First-principles data

RbMn3CrO8 [R-3m] | HSE06 | calculated band gap: 3.0 eV
alpha-B [R-3m], -2% biaxial strain in the (0001) plane | r2SCAN0 | calculated band gap: 2.3 eV [experiment: unstrained B (β, R-3m): band gap 1.5 eV (300 K)]
Be2BO2(BO3) [Ima2, No. 46] | HSE06 | calculated band gap: 7.0 eV
NaBiP2S6 [Pc, No. 7] | G0W0 with spin-orbit coupling | calculated band gap: 2.1 eV
HfTaNb2C4 [I-4m2, No. 119] | PBEsol | calculated band gap: 0.0 eV
BaHCl [P4/nmm, No. 129] | HSE06 | calculated band gap: 4.5 eV
CsHgI2Br [Pbam, No. 55] | HSE06 | calculated band gap: 0.8 eV
KLiTe [P4/nmm, No. 129], +2% [001] uniaxial strain | LDA | calculated band gap: 2.5 eV
RaYCuSe3 [Cmcm, No. 63] | HSE06 | calculated band gap: 1.9 eV
Cs2Se3S2 [Cm, No. 8] | HSE06 | calculated band gap: 2.0 eV
zinc-blende ZnSe [F-43m, No. 216] | GW (G₀W₀@PBE) | calculated band gap: 2.4 eV [experiment: band gap 2.7 eV (bulk)]
UPtAl [P-62m, No. 189] | r2SCAN | calculated band gap: 0.0 eV [experiment: band gap 0 eV (a metal, no gap)]
CaAl2Si2 [P-3m1, No. 164] | PBE | calculated band gap: 0.0 eV [experiment: band gap 0 eV (CaAl2Si2 type, a metal, no gap)]
YScS3 [Pnma, No. 62] | HSE06 | calculated band gap: 2.8 eV
antifluorite Li2S | PBE | calculated band gap: 3.4 eV
SbF3 [R-3] | DD-r2SCANH with spin-orbit coupling | calculated band gap: 8.3 eV [experiment: SbF3 (Ama2): optical gap 4.3 eV (UV-vis-NIR absorption edge)]
beta-CdIn2Se4 [I-4, No. 82] | DD-r2SCANH with spin-orbit coupling | calculated band gap: 2.1 eV [experiment: band gap 1.3 eV (β, indirect, absorption edge)]
CsZnSb [P63/mmc, No. 194] | DD-RSH-CAM with spin-orbit coupling | calculated band gap: 1.0 eV
wurtzite GaN [P63mc, No. 186], -0.75% biaxial strain parallel to (0001) | PBE | calculated band gap: 2.0 eV [experiment: unstrained GaN (hexagonal, P63mc): band gap 3.5 eV (0 K)]
FeBr2, 2D sheet, bilayer, parallel stacking, Br above subsurface Br | PBE | calculated band gap: 0.0 eV
NbXeIBr4 [P-1, No. 2], without spin polarization | r2SCAN+rVV10 | calculated band gap: 1.5 eV
CaFeH4 [Cmcm, No. 63] | PBEsol | calculated band gap: 0.0 eV
Ba2ZnF6 [I4/mmm, No. 139] | HSE06 | calculated band gap: 7.3 eV
CaBi [P63/mmc, No. 194] | r2SCAN | calculated band gap: 0.0 eV